With PET-OMat-S (machine-learned potential), we obtain for monoclinic C4H7BrINTe2 (space group Cc) an atomic volume of 18.4 Å^3/atom.
In experiments on Er2Si2O7 (P21/c), the volume is 12.69 Å³/atom (diffraction). With r2SCAN, we obtain for thortveitite-type Er2Si2O7 an atomic volume of 12.7 Å^3/atom.
With BEEF-vdW, we obtain for tetragonal Ba-Mn-Bi compound BaMn2Bi2 (space group I4/mmm) an atomic volume of 30.4 Å^3/atom.
With r²SCAN+SOC, we obtain for trigonal Al4Ga2N3P3 (space group P3m1) an atomic volume of 15.1 Å^3/atom.
Calculations on tetragonal Nb-Fe-Pt-Sn compound Nb2FePtSn2 (space group I-42d) (-3% biaxial strain in the (100) plane) with HSE06 yield an atomic volume of 18.0 Å^3/atom.
With r2SCAN, we obtain for orthorhombic TiHfBC (space group Cmcm) an atomic volume of 11.7 Å^3/atom.
With r²SCAN+rVV10, we obtain for orthorhombic Ge2TeS6 (space group C2221) an atomic volume of 27.9 Å^3/atom.
Calculations on rhombohedral Sn5Mg2S5Se2 (space group R3m) (-1.6% biaxial strain in the (10-10) plane) with r2SCAN yield an atomic volume of 23.0 Å^3/atom.
Calculations on tetragonal Cu2LiSbS4 (space group I-4) with r²SCAN+rVV10 yield an atomic volume of 19.6 Å^3/atom.
Calculations on Mn5FeO12 (space group C2/m) with r²SCAN+U+rVV10 yield an atomic volume of 10.4 Å^3/atom.
With r2SCAN, we obtain for Sc2NiPd (space group P4/mmm) an atomic volume of 16.8 Å^3/atom.
When unstrained CdS (F-43m) is measured, the volume is 24.81 Å³/atom (diffraction). With HSE06, we obtain for CdS (space group R3m) (+2.25% biaxial strain in the (0001) plane) an atomic volume of 26.1 Å^3/atom.
Calculations on Ca2RuAuN (space group P4/mmm) with r2SCAN yield an atomic volume of 18.9 Å^3/atom.
Calculations on C14 Os2Ce (space group P63/mmc) with r2SCAN yield an atomic volume of 18.2 Å^3/atom.
With PBEsol, we obtain for monoclinic Pb4SbBr5 (space group C2/m) an atomic volume of 35.9 Å^3/atom.
Calculations on trigonal magnesium mercury sulfide (MgHg4S5) (space group P3m1) (P3m1 order with 20% unlike pairs) with HSE06 yield an atomic volume of 25.4 Å^3/atom.